| Compound | Symmetry | Case | Method | Remark | Result | experiment |
|---|---|---|---|---|---|---|
| BaSrZr₂S₆ | P6̄m2 | at the lattice parameters of BaSrTi₂S₆ | LDA | - | density of states within about 0.2 eV of the Fermi level 0.207 states/eV per atom | - |
| ScAu₂ | I4/mmm | - | PBEsol | - | density of states within about 0.2 eV of the Fermi level 0.353 states/eV per atom; mean Fermi velocity 5.745 10⁵ m/s; Drude plasma energy (mean over directions) 4.574 eV; Drude plasma energy (in the basal plane) 4.784 eV; Drude plasma energy (along c) 4.121 eV; resistivity times mean free path, ρλ (mean over directions) 15.90 10⁻¹⁶ Ω m² | - |
| LaIrSi₃ | I4mm | - | revPBE | - | density of states within about 0.2 eV of the Fermi level 0.324 states/eV per atom | - |
| RuCuTi₂ | P4/mmm | - | PW91 | - | density of states within about 0.2 eV of the Fermi level 0.988 states/eV per atom; mean Fermi velocity 2.598 10⁵ m/s | - |
| Ta₂AgAl₅ | P4/mmm | at the lattice parameters of Ta₂CuAl₅ | PBEsol | - | density of states within about 0.2 eV of the Fermi level 0.528 states/eV per atom | - |
| rock-salt NbC | Fm-3m | - | r2SCAN | - | density of states within about 0.2 eV of the Fermi level 0.353 states/eV per atom; mean Fermi velocity 8.443 10⁵ m/s; Drude plasma energy (mean over directions) 7.639 eV; resistivity times mean free path, ρλ (mean over directions) 7.217 10⁻¹⁶ Ω m² | - |
| niobium phosphide (NbP) | P6̄m2 | - | PBEsol | - | density of states within about 0.2 eV of the Fermi level 0.288 states/eV per atom; mean Fermi velocity 3.077 10⁵ m/s; shear modulus (Hill average) 120.5 GPa; Young's modulus (Hill average) 301.0 GPa; elastic constant C11 280.0 GPa; elastic constant C12 120.3 GPa | - |
| SnGe4C | I-4m2 | - | PBEsol | - | density of states within about 0.2 eV of the Fermi level 0.246 states/eV per atom | - |
| Ti₂NbCN₂ | I4mm | - | r2SCAN | - | density of states within about 0.2 eV of the Fermi level 0.316 states/eV per atom; Drude plasma energy (mean over directions) 6.716 eV; Drude plasma energy (in the basal plane) 7.816 eV; Drude plasma energy (along c) 3.623 eV; resistivity times mean free path, ρλ (mean over directions) 8.277 10⁻¹⁶ Ω m²; resistivity times mean free path, ρλ (in the basal plane) 6.339 10⁻¹⁶ Ω m² | - |
| WTa₃ | P4/mmm | at the lattice parameters of WMo₃ | PW91 | - | density of states within about 0.2 eV of the Fermi level 0.926 states/eV per atom; mean Fermi velocity 6.381 10⁵ m/s | - |
| TiAu₂Al | Fm3̄m | - | PBEsol | - | density of states within about 0.2 eV of the Fermi level 0.567 states/eV per atom; mean Fermi velocity 4.320 10⁵ m/s; shear modulus (Hill average) 30.07 GPa; Young's modulus (Hill average) 84.81 GPa; elastic constant C11 167.3 GPa; elastic constant C12 152.6 GPa | - |
| molybdenum (Mo) | Im3̄m | - | PW91 | - | density of states within about 0.2 eV of the Fermi level 0.645 states/eV per atom; mean Fermi velocity 7.717 10⁵ m/s; Drude plasma energy (mean over directions) 8.571 eV; resistivity times mean free path, ρλ (mean over directions) 6.029 10⁻¹⁶ Ω m² | plasma energy 7.46 eV (by Drude fit to optical constants); Mo (Im-3m): product of resistivity and mean free path 6.2 10⁻¹⁶ Ω m² (film, 295 K, by Fuchs' model, Fuchs-Sondheimer fit of resistivity against thickness) |
| AuAlTe₂ | P3m1 | - | PBEsol | - | density of states within about 0.2 eV of the Fermi level 0.272 states/eV per atom; mean Fermi velocity 3.324 10⁵ m/s | - |
| rock salt zirconium nitride | - | - | MS2 | - | density of states within about 0.2 eV of the Fermi level 0.324 states/eV per atom; mean Fermi velocity 10.42 10⁵ m/s | - |
| AgCuAl | F4̄3m | - | PBEsol | - | density of states within about 0.2 eV of the Fermi level 0.381 states/eV per atom; mean Fermi velocity 11.46 10⁵ m/s; shear modulus (Hill average) 9.11 GPa; Young's modulus (Hill average) 26.52 GPa; elastic constant C11 116.5 GPa; elastic constant C12 93.18 GPa | - |
| B19 MoIr | Pmma | - | vdW-DF | doubtful: the average over energy may be far from the value at the Fermi level itself, and can even change the other way | density of states within about 0.2 eV of the Fermi level 0.731 states/eV per atom | - |